compound, source, volume of the unit cell [Å³]
"K7AgW4O16 (P63mc, Z = 2, 296 K, diffraction)", lab-measured, 1010
"CSe4Br2 (Pna21, Z = 4, diffraction)", lab-measured, 751
"Bi2Se3 (rhombohedral alpha, R-3m, hexagonal axes, 15 atoms per cell, hexagonal setting)", lab-measured, 426
"Cu2Mg (cubic, Fd-3m, 24 atoms per cell)", lab-measured, 350
"NdCu2Ge2 (CeAl2Ga2 type, I4/mmm, Z = 2)", lab-measured, 174
"HgBa2Ca2Cu3O8 (P4/mmm, 16 atoms per cell)", lab-measured, 234
"Li2AlAg (F-43m, Z = 4)", lab-measured, 256
"Ta2MnZn2O8 (C2/c, Z = 4, diffraction)", lab-measured, 597
"CeMg3 (cubic, Fm-3m, 16 atoms per cell)", lab-measured, 403
"YAl2 (Fd-3m, Z = 8)", lab-measured, 485
"Rb (bcc, Im-3m, 2 atoms per cell)", lab-measured, 178
"Gd2ReO5 (P4/n, 32 atoms per cell, diffraction)", lab-measured, 420
"Si (Si-III (BC8), Ia-3, 16 atoms per cell, metastable, recovered to ambient pressure)", lab-measured, 292
"CuMgAs (Cu2Sb type, P4/nmm, 6 atoms per cell)", lab-measured, 97
"KFeO2 (Pbca, Z = 16, diffraction)", lab-measured, 995
"NiLi2N (C32 type (approximately), P6/mmm, 4 atoms per cell, approximate composition)", lab-measured, 43